compound; space group; case; method; theoretical minimum vertical band gap [eV]; experiment
BeZnO2; P3m1; -1.5% biaxial strain in the (0001) plane; DFT (PBEsol); 2.018; -
Ga₂AlP₃; I4̄m2, #119; on the lattice of In2AlP3; r2SCAN+D3(BJ); 1.498; -
HfSiO₄; Pmn2₁, #31; (1 0 0) facet, 8.9 Å film; HSE06@PBE; 4.909; -
rutile (TiO₂); -; +0.5% biaxial strain in the (001) plane; GW (G0W0@PBE); 3.256; unstrained TiO2 (rutile, P42/mnm): smallest direct gap = 3.2 eV
Sb2Se3; -; sheet, two layers, parallel, Se over Sb; PBE0@PBE; 1.072; -
SiSn; P6₃mc, #186; +2.25% biaxial strain in the (0001) plane, other dimensions held; TASK; 0.504; -
In₂AlN₃; Imm2, #44; -2.4% uniaxial strain along [001]; HSE06@PBE; 1.636; -
β-Si₃N₄; -; -; HSEsol; 5.908; Si3N4 (Fd-3m): band gap = 4.85 eV (powder, soft X-ray emission and absorption)
GaP; -; at 2 GPa; GW (G0W0@PBE); 2.875; GaP (zincblende, F-43m) at ambient pressure: smallest direct gap = 2.78 eV (300 K)
Sc₂InN₃; P3̄m1, #164; -; GW (G0W0@PBE); 3.113; -
ZrHfO₄; P4̄m2, #115; -; MS2; 4.716; -
LiBSiO₄; I4̄, #82; -; HSEsol; 8.899; -